First-principles data

[DFT (r2SCAN)] F4SbTl (C2), +1% (001) biaxial strain (remark: without LO-TO splitting): top zone-centre optical mode = 516 cm^-1
[DFT (r2SCAN)] O12Sc5WY (P1) (remark: without LO-TO splitting): top zone-centre optical mode = 834 cm^-1
[r2SCAN+rVV10] KLaS2 (R-3m) (remark: without LO-TO splitting): top zone-centre optical mode = 246 cm^-1
[PET-OMat-S (machine-learned potential)] FO2Pd (C2221) (remark: without LO-TO splitting): top zone-centre optical mode = 1035 cm^-1
[DFT (PBEsol)] infinite-layer CuO2Sr, +1.5% [100] uniaxial strain (remark: without LO-TO splitting): top zone-centre optical mode = 535 cm^-1; vs experimental value: unstrained CuO2Sr (Cmcm): highest zone-centre phonon 580 cm⁻¹ (single crystal, polarized far-infrared reflectivity fit)
[DFT (PBEsol)] HfPd5In4 (P4/mmm) (remark: without LO-TO splitting): top zone-centre optical mode = 164 cm^-1
[DFT (r2SCAN)] TiNbGaAl (Pmmm), +2% biaxial strain in the (100) plane, other dimensions held (remark: without LO-TO splitting): top zone-centre optical mode = 310 cm^-1
[DFT (PBEsol)] AsGa3Sb2 (P3m1) (remark: without LO-TO splitting): top zone-centre optical mode = 247 cm^-1
[DFT (PBEsol)] rock-salt BaO (Fm-3m), +3% shear strain between [001] and [110] (remark: without LO-TO splitting): top zone-centre optical mode = 79 cm^-1; vs experimental value: unstrained BaO (Fm-3m): highest zone-centre phonon 146 cm⁻¹ (infrared TO mode)
[DFT (PBEsol)] BaMn2Sn2 (I4/mmm), +2.25% shear strain between [100] and [001] (remark: doubtful: a reported test of magnetic order or of stability may not show what is said of it; without LO-TO splitting): top zone-centre optical mode = 219 cm^-1
[DFT (r2SCAN)] AuScTe2 (I-42d) (remark: without LO-TO splitting): top zone-centre optical mode = 240 cm^-1
[hybrid DFT (HSE06)] AlNb2GaSb2 (P-4m2) (remark: without LO-TO splitting): top zone-centre optical mode = 305 cm^-1
[DFT (PBEsol)] Nb2Ti (Cmcm) (remark: without LO-TO splitting): top zone-centre optical mode = 217 cm^-1
[rVV10] AuBr3 (P-1), P = 1.5 GPa (remark: without LO-TO splitting): top zone-centre optical mode = 227 cm^-1
[DFT (PBEsol)] Cs3NaTe (Pm-3m) (remark: without LO-TO splitting): top zone-centre optical mode = 89 cm^-1
[WC] CuS (F-43m) (remark: without LO-TO splitting): top zone-centre optical mode = 293 cm^-1; vs experimental value: CuS (P63/mmc): highest zone-centre phonon 475 cm⁻¹ (film, Raman spectroscopy)
[r2SCAN+rVV10] Cl3F3N3P3 (Cmc21) (remark: without LO-TO splitting): top zone-centre optical mode = 1244 cm^-1
[PET-MAD-S 1.6 (machine-learned potential)] ordered Cd0.75Hg0.25S0.25Te0.75 (P3m1), -1.5% [11-20] uniaxial strain (remark: without LO-TO splitting): top zone-centre optical mode = 262 cm^-1
[r2SCAN+rVV10] rock-salt LaSb (Fm-3m) (remark: without LO-TO splitting): top zone-centre optical mode = 121 cm^-1
[DFT (r2SCAN)] AsIn6O12 (R-3) (remark: without LO-TO splitting): top zone-centre optical mode = 669 cm^-1
[DFT (PBEsol)] Al2Co2PbSi (Imma) (remark: without LO-TO splitting): top zone-centre optical mode = 397 cm^-1
[DFT (PBEsol)] Al2O4Sr (Pnma), same cell size and shape as CaAl2O4 (remark: without LO-TO splitting): top zone-centre optical mode = 796 cm^-1
[DFT (PBEsol)] Ca2HfN4V (P2/m) (remark: without LO-TO splitting): top zone-centre optical mode = 668 cm^-1
[DFT (r2SCAN)] Cu2HgS2Se2Si (Fmm2) (remark: without LO-TO splitting): top zone-centre optical mode = 465 cm^-1